[r²SCAN] WMoGeSi3 [P4mm], +0.75% biaxial strain in the (001) plane: lattice constant a = 3.260 angstrom, unit cell dimension c = 7.894 angstrom, ρ_calc = 8.644 g/cc, mean nearest-neighbour distance = 2.587 angstrom, min. Ge–1NN distance = 2.612 angstrom, maximum first-shell Ge–neighbour separation r_max = 2.704 angstrom
[r²SCAN] tetragonal Mg₃Pd₂Sn [P4/mmm, No. 123]: electric field gradient V_zz at Pd = 2.35 ×10²¹ V/m², asymmetry parameter of the electric field gradient at Pd = 0.00, magnitude of the Pd quadrupole coupling constant = 37.5 MHz, highest Pd NQR frequency = 11.2 MHz, electric field gradient V_zz at Sn = -6.02 ×10²¹ V/m², asymmetry parameter of the electric field gradient at Sn = 0.00
[r²SCAN+rVV10] hexagonal TiB₂ (0001) on top of D0a Cu₃Al (100): separation work = 4.31 J m-2, shortest nearest-neighbor distance across the interface = 2.49 angstrom, work function difference (TiB₂ minus Cu₃Al) = -0.03 eV
[GGA-PBEsol] rhombohedral Sc₄PdAg₂Ga [R3̄m, No. 166]: enthalpy of formation = -0.5 eV/atom
[r²SCAN] orthorhombic EuB₄O₇ (europium(II) tetraborate) [Pmn2₁, No. 31]: u_rms(Eu) along a at 298 K = 0.075 angstrom, root-mean-square displacement of europium atoms along b at 298 K = 0.078 angstrom, rms thermal displacement of Eu atoms parallel to c at 298 K = 0.072 angstrom, u_rms(B) along a at 298 K = 0.058 angstrom, root-mean-square displacement of boron atoms along b at 298 K = 0.058 angstrom, rms thermal displacement of B atoms parallel to c at 298 K = 0.058 angstrom
[HSE] orthorhombic GdScS₃ [Pnma, No. 62], (001)-oriented surface, terminated by 2 S over S, from the bulk band edges: surface electron affinity = 3.5 eV
[SOGGA] tetragonal ordered W₁.₅Mo₁.₅Al [P4̄m2, No. 115]: volume per atom = 15 Å³/atom
[HSE] rhombohedral Ba₂CuZn [R3m, No. 160]: lowest optical phonon frequency at Γ (imaginary shown as negative) = 37.28 cm-1
[revPBE+D3] BaMn2P2 [I4/mmm]: lattice constant a = 3.741 angstrom, unit cell dimension c = 12.621 angstrom; vs experiment: a = 4.038, c = 13.065 Å (ThCr2Si2-type tetragonal, 300 K, powder XRD)
[r²SCAN] rhombohedral CaNiO₂ [R3̄m, No. 166]: magnetization M = 0.0 μB per atom
[r²SCAN] Ni9RuGa2 [P4/mmm]: plasma frequency = 4.37 eV, rms band velocity at the Fermi level = 3.45 ×10⁵ m/s, resistivity–mean free path product (ρλ) = 11.0 ×10⁻¹⁶ Ω m², minimum plasma energy ħω_p = 4.24 eV, ω_p,max = 4.43 eV, ρ_0λ along the best axis = 10.4 ×10⁻¹⁶ Ω m²
[r²SCAN] orthorhombic ordered CaMg₀.₅Zn₀.₅ [Cmcm, No. 63]: plasma frequency = 4.12 eV, rms band velocity at the Fermi level = 4.95 ×10⁵ m/s, resistivity–mean free path product (ρλ) = 15.8 ×10⁻¹⁶ Ω m², minimum plasma energy ħω_p = 3.14 eV, ω_p,max = 4.76 eV, ρ_0λ along the best axis = 12.7 ×10⁻¹⁶ Ω m²
[r²SCAN+rVV10 with HSE06 band edges] Sr3Al2As4 [C2/c], Cr on Al's site (remark: further charges may be stable): FWHM at room temperature of the luminescence from electron capture by a centre of charge 0 = 0.29 eV
[r²SCAN] tetragonal Y₂IrSi₂ [P4/mbm, No. 127]: free-carrier plasma energy without interband screening = 3.18 eV, lowest of the three principal unscreened plasma energies = 3.13 eV, lowest bulk plasmon energy = 17.11 eV, absorptance averaged over the solar spectrum in the opaque limit = 55 %, luminous transmittance of a 10 nm thick film = 30 %, energy width ΔE of the hyperbolic window = 0.00 eV
[r²SCAN] orthorhombic Sr₂AgN [Cmcm, No. 63]: average Bader volume per Sr atom = 20.3 Å^3, average Bader volume per Ag atom = 34.6 Å^3, average Bader volume per N atom = 21.6 Å^3
[HSE] orthorhombic ZnInGaO₄ (indium gallium zinc oxide) [Cmcm, No. 63], substitutional aluminum impurity at the zinc site: donor level (+1/0) above E_v = 2.72 eV, donor level (+1/0) below E_c = 0.02 eV